KZnAs [P63/mmc], +0.5% uniaxial strain along [0001] by HSE06@PBE -> calculated energy gap 1.20 eV
Sr₂CrUO₆ [No. 14] by r2SCAN -> mass per unit volume 6.91 g/cm3, cohesive energy E_c 6.18 eV/atom
WMo₂Ru [No. 225] by PBE -> elastic constant C44 110.3 GPa, Poisson's ratio (Hill) 0.351, longitudinal wave velocity of the polycrystalline aggregate 5.522 km s⁻¹, transverse wave speed c_T in a polycrystalline solid 2.643 km s⁻¹, Debye characteristic temperature from elastic data 354.9 K
Hf2TaAuB4 [P-6m2] by r2SCAN -> mass per unit volume 13.45 g/cm3, formation energy ΔE_cp relative to the most competing phases 144 meV per atom, cohesive energy E_c 6.90 eV/atom, density of states at the Fermi energy 0.22 per eV per atom
KAuO [No. 139] by PBE -> formation energy ΔE_cp relative to the most competing phases -70 meV per atom
CaDyV₂O₆ [No. 1], transition: Curie by r2SCAN+U linear response -> T_C^MFA (linear response) 185 K, magnon bandwidth from linear-response theory 181 meV
VCl₃ [No. 148] by PBE -> mass per unit volume 2.31 g/cm3, formation energy ΔE_cp relative to the most competing phases -38 meV per atom, cohesive energy E_c 3.72 eV/atom, density of states at the Fermi energy 0.65 per eV per atom
K₂Lu₂Pb₂F [No. 139] by r2SCAN -> mass per unit volume 6.56 g/cm3, cohesive energy E_c 3.47 eV/atom, density of states at the Fermi energy 0.29 per eV per atom
Mg2PoTe [I-42d] by r2SCAN+rVV10 -> mass per unit volume 4.59 g/cm3, formation energy ΔE_cp relative to the most competing phases 2 meV per atom, cohesive energy E_c 3.02 eV/atom
Mn2GeO4 [Pnma], double counting: following, kelvin: 600 by PBEsol+DMFT at 600 K -> relative DMFT spectral weight of the magnetic ions at the poorer gap edge (taken as 0 for no gap or a gap set by a wide band) 0.0 %
TlSiP [P-3m1] by r2SCAN, from the Fermi surface -> mean free-carrier plasma frequency ω_pl 3.80 eV
cubic ZrC, at p = 8 GPa by PBEsol (remark: without LO-TO splitting) -> ω_max(Γ) 470 1/cm; vs experimental value: ZrC (Fm-3m) at ambient pressure: zone-centre TO phonon = 13 THz, or 434 cm⁻¹ (zone-centre optical mode, TO and LO not distinguished)
CsLiSO₄ [No. 159] by r2SCAN -> calculated energy gap 6.16 eV
ilmenite-type MnGeO3 [R-3] by mBJ -> highest spin magnetic moment among all atomic sites 4.595 μ_B; vs experimental value: ordered moment = 4.6 μB (for Mn, at 4.2 K, by neutron diffraction, on a powder)
ordered HgS₀.₈₇₅Se₀.₁₂₅ [No. 156] by SevenNet-l3i5 (machine-learned potential) -> Voigt–Reuss–Hill shear modulus 13.35 GPa, VRH Young's modulus 36.67 GPa, elastic constant C11 67.31 GPa, elastic constant C12 41.58 GPa, elastic constant C13 35.45 GPa, elastic constant C33 73.68 GPa
Na₄FeO₂F₃ [No. 166] by r2SCAN+U -> mass per unit volume 3.47 g/cm3, formation energy ΔE_cp relative to the most competing phases 32 meV per atom
high-temperature clinoenstatite (MgSiO₃), (001) surface plane, t_film = 7.4 Å by revPBE -> calculated energy gap 2.60 eV; vs experimental value: bulk MgSiO3 (enstatite, Pbca): band gap = 8.8 eV (300 K, normal-incidence specular reflectance)
CaSi₂ [No. 225] by PBEsol -> near-Fermi-level density of states (DOS, window half-width ≈ 0.2 eV) 0.425 states/eV per atom, average v_F 6.140 10⁵ m/s, direction-averaged Drude plasma frequency 6.053 eV, bulk resistivity × MFP, directional mean 12.86 10⁻¹⁶ Ω m², energy per atom referenced to the R-3m structure 858.1 meV per atom
Sc(N₃)Cl₂ [No. 2] by r2SCAN+rVV10 -> formation enthalpy -1.15 eV/atom
AgHg₂AsI₂ [No. 122] by r2SCAN+D4 -> electron density-of-states effective mass 0.10 m₀, closest approach in energy of the next band to the lowest conduction band in the vicinity of the CBM 2.68 eV, minimum directional electron effective mass 0.11 m₀, m*_e along the heaviest axis 0.11 m₀, energy of the next band above the CBM at the same k-point, relative to the CBM 2.83 eV, m*_DOS,h 0.84 m₀
hcp Li [No. 194] by PBE -> volume 19.8 A^3/atom; vs experimental value: volume = 21.34 Å³/atom (78 K, diffraction)
CaSiF₆ [No. 225] by GLLB-SC -> conduction-band effective mass 0.69 m₀
Li3AuH [Pm-3m] by r2SCAN -> volume 12.2 A^3/atom
Li2CdSiO4 [P-42m] by r2SCAN -> net magnetic moment μ 0.00 Bohr magnetons per atom